DFT results

* Ba2MgAu6Si in R-3m, Ag substituting for Au, 1 in 18: HSE substitution energy 0.56 eV
* Yb(BH4)2 in P42/m: r²SCAN calculated band gap 1.11 eV
* intermetallic Sr₄Mg₃Ga in No. 123: r²SCAN colour CIELAB (L*) 82, colour CIELAB (a*) -5, colour CIELAB (b*) 3, colour CIELAB (C*) 6
* palladium indium fluoride Pd₂InF₇ in No. 2: r²SCAN energy of formation -1.93 eV per atom
* chalcopyrite CuBSe₂: r²SCAN energy above hull 42 meV/atom, cohesive energy 3.97 eV/atom, density 5.71 g/cm³
* LiCu₂PSe₄ in No. 121: r2SCAN+D4+SOC energy of formation -0.43 eV per atom
* K2Cu2Cl7 in P-1: r2SCAN+rVV10 shifted to the HSE06 gap calculated onset above band gap 0.01 eV, onset of direct absorption at 10 per μm 0.86 eV, direct absorption at 589 nm 21 per μm, efficiency of an ideal solar cell 0.5 μm thick by direct absorption 26.2 %
* bismuth aluminum sulfide BiAlS₃ in No. 40: r2SCAN+rVV10 energy of formation -0.81 eV per atom
* intermetallic SrCu₁₀In in No. 47: r²SCAN absorption of a small sphere in water (400 to 700 nm) 22 μm²/μm³, absorption of a small sphere in water (700 to 1350 nm) 3.3 μm²/μm³
* magnesium mercury zinc telluride MgHg₂Zn₃Te₆ in No. 156: r2SCAN+D3(BJ)-ATM calculated widest gap near the Fermi level 0.778 eV, calculated gap between filled and empty levels 0.778 eV
* ordered In₀.₅Ga₀.₅PS₄ in No. 16: r2SCAN+rVV10 distance to the next valence band 0.36 eV
* SnSe₂/GeS heterobilayer: r2SCAN+rVV10 with HSE06 band edges electron barrier from the lower sheet into the upper -1.78 eV
* strontium silicide Sr₃Si₅ in No. 43: r²SCAN resistivity times mean free path along worst axis 232 ×10⁻¹⁶ Ω m²
* C14H8N2 in P21: r2SCAN+D3(BJ) (remark: doubtful: two programs disagree under rVV10) volume 10.1 Å³ per atom [lab value: volume = 10.79 Å³/atom (173 K, diffraction)]
* PtCu15Zn4 in P4/mmm: r²SCAN volume 12.0 Å³ per atom
* Co₂V₂O₅(SeO₃)₂(102) surface in No. 11, top layer O, then O, 3 O, O₄Se, Co₂V₂O₂ and Se, from the bulk band edges: HSE surface ionization energy 7.16 eV
* silver uranium bromide AgUBr₆ in No. 162: r2SCAN+rVV10 electron density of states mass 8.2 m_e, effective density of conduction states at 300 K 5.9e+20 per cm³, distance to the next conduction band of its spin 0.00 eV, distance to the conduction bottom of the other spin 0.39 eV, hole mass 2.0 m_e, hole density of states mass 4.5 m_e
* half-Heusler ErAuSn: r²SCAN mean phonon frequency 111 cm-1, Debye temperature of the mean phonon frequency 213 K, widest phonon gap 0 cm-1, zero point energy 20.6 meV/atom, isochoric specific heat at 298 K 0.151 J/(g K)
* silver zinc aluminum fluoride Ag₂ZnAlF₇ in No. 74, (001) surface, top layer 4 F, then Ag₂Al₂, from the bulk band edges: HSE surface electron affinity 3.63 eV
* calcium iron ruthenium oxide CaFeRuO₄ in No. 186: r2SCAN+U density 5.34 g/cm³, energy above competing phases 188 meV/atom
* manganese fluoride Mn₇F₁₆ in No. 148: r2SCAN+U largest spin moment within a sphere 4.16 μB
* Mn4CuS8 in F-43m: PET-OMat-S (machine-learned potential) (remark: not the ground state) lowest optical phonon at the zone centre (negative if imaginary) 128.4 cm⁻¹
* intermetallic Hf₂RuPd in No. 225: r²SCAN interband ε2 (0.5 eV) 39, interband ε2 (0.75 eV) 44, interband ε2 (1 eV) 44, interband ε2 (1.25 eV) 22, interband ε2 (1.5 eV) 20, interband ε2 (2 eV) 8.2
* L12 ZrIr₃ in No. 221: r²SCAN mean linear thermal expansion (100 K) 4.9 ppm/K, mean linear thermal expansion (200 K) 6.5 ppm/K, mean linear thermal expansion (300 K) 6.9 ppm/K, mean linear thermal expansion (400 K) 7.0 ppm/K, mean linear thermal expansion (500 K) 7.1 ppm/K, mean linear thermal expansion (700 K) 7.3 ppm/K